formula	space group	system	experiment	method	remark	highest phonon wavenumber at q = 0 (without LO–TO splitting) [cm⁻¹]
ordered Sr0.75Ca0.25H2	I4/mmm, no. 139	-	-	r²SCAN	without LO-TO splitting	1058
SnZrBa2O6	Fm-3m, no. 225	under 1.5 GPa pressure	-	GGA-PBEsol	without LO-TO splitting	782
TiNa2TeO6	R3, no. 146	-	-	r²SCAN	without LO-TO splitting	699
GaZn2Sc	P4/mmm, no. 123	-	-	GGA-PBEsol	without LO-TO splitting	261
BOF	Cm	-	-	r2SCAN+rVV10	without LO-TO splitting	1354
Cu2ScLaO4	P-3m1, no. 164	-	-	MACE-MPA-0+D3(BJ) (machine-learned potential)	without LO-TO splitting	729
bismuth niobate	Cmc21, no. 36	-	BiNbO4 (Pnna): highest zone-centre phonon 894 cm⁻¹ (powder, Raman scattering at room temperature)	SevenNet-0 (machine-learned potential)	without LO-TO splitting	823
AgBa2NaO4	P4/mmm, no. 123	-	-	r²SCAN	without LO-TO splitting	558
FePd	I41/amd	+1% biaxial strain in the (001) plane	-	MEAM (force field)	without LO-TO splitting	205
LiVTe2	P63/mmc	-	-	r²SCAN	without LO-TO splitting	332
Eu2SiO3Cl2	I4/m, no. 87	-	-	r²SCAN	without LO-TO splitting	1052
cuprous oxide	Fm-3m, no. 225	-	Cu2O (cuprite, Pn-3m): highest zone-centre phonon 605 cm⁻¹ (single crystal, infrared reflectance with Kramers-Kronig transformation)	DFT-LDA	without LO-TO splitting	142